Compound & Symmetry & System & Method & Remark & Result & measured \\
\hline
rhombohedral Na2UTiO6 & #146 & - & r²SCAN & - & distance to the convex hull 27 meV/atom; atomization energy per atom 5.89 eV atom⁻¹; D_calc 5.31 g/cm3; formation enthalpy with spin-orbit coupling -2.978 eV atom⁻¹ & - \\
cubic Cr6AlP & #200 & Fe-on-Cr substitution, 1/24 substitution & LDA & - & DOS within ~0.4 eV of E_F 0.764 states/eV per atom & - \\
rhombohedral Bi2CoTiO6 & #146 & - & r2SCAN+U & - & AFM ordering temperature (T_N) 4.4 K; molecular-field ordering temperature 5.3 K; paramagnetic Curie temperature θ_p 0.42 K; magnon energy bandwidth 1.2 meV; maximum magnon velocity v_max 0.43 km/s; smallest spin wave velocity 0.30 km/s & - \\
cubic GaSb(110)/rhombohedral Sr3P2O8(01-12) junction & - & - & r2SCAN+rVV10 & - & ideal work of separation (W_sep) 0.425 J m-2; minimum interfacial distance 2.00 Å; interface dipole potential 1.20 eV & - \\
orthorhombic AgAu4 & #71 & - & r²SCAN & - & cell volume per atom 17.4 A^3/atom & - \\
W3Mo3Pt2 & P-4m2 & +2.4% biaxial strain in the (001) plane, other dimensions held & EAM (force field) & - & ΔE vs. the undeformed cell 19.56 meV/atom; half-trace of the in-plane stress tensor (compression negative) 7.551 GPa & - \\
hexagonal EuZnGe & #194 & - & r²SCAN & - & magnetisation μ_0M 1.20 T; degree of spin polarisation at the Fermi energy 94 % & saturation moment per atom 2.333 μB (hexagonal ZrBeSi-type, single crystal, in a saturating field, 1.8 K, SQUID magnetometry) \\
monoclinic ZrO2 & - & defect pair of a Si-on-Zr substitution and an O vacancy & HSE06 & shallow levels aren't counted & highest stable charge state q_max 2 e; lowest stable charge state q_min -2 e & - \\
NiRu3P4 & Pm & - & r²SCAN & - & interband contribution to ε_2 at 3 eV 15; interband contribution to ε_2 at 5 eV 15 & - \\
MgZr3N & Pm-3m & - & MS1 & - & cell volume per atom 18.4 A^3/atom & - \\
Mn5As & Cmmm & - & r²SCAN & doubtful: it relaxed to a cell whose proportions differ from the given one's by over 8%; without LO-TO splitting & maximum zone-center phonon frequency (no LO-TO splitting) 237 1/cm & - \\
Mg3Au2Zn & P4/mmm & - & r²SCAN & - & Zn-site V_zz 0.29 ×10²¹ V/m²; η of the EFG at Zn 0.00; magnitude of the Zn quadrupole coupling constant 0.844 MHz; highest zero-field quadrupole resonance frequency of the Zn nuclei 0.253 MHz & - \\
monoclinic NaSr2SbBr8 & #10 & - & r2SCAN+rVV10 & - & distance to the convex hull 61 meV/atom; atomization energy per atom 3.31 eV atom⁻¹; D_calc 3.86 g/cm3; formation enthalpy with spin-orbit coupling -1.666 eV atom⁻¹ & - \\
tetragonal Sr(NH2)2 & #141 & electron carriers & HSE06 with spin–orbit coupling & - & (S²σ/τ)_max at room temperature 2.8 ×10¹⁰ W/(m K² s); (S²σ/τ)_max at T = 600 K 7.8 ×10¹⁰ W/(m K² s); (S²σ/τ)_max at T = 900 K 14 ×10¹⁰ W/(m K² s) & - \\
trigonal In3Ga3S3Te2Se & #157 & - & rVV10 & - & lowest ω_opt(Γ) (< 0 if imaginary) 47.05 1/cm & - \\
rhombohedral Ca2LaZn2Ga2 & #166 & - & r²SCAN & - & ε_1 at 633 nm -6.0; imaginary part of the dielectric constant at a wavelength of 633 nm 16 & - \\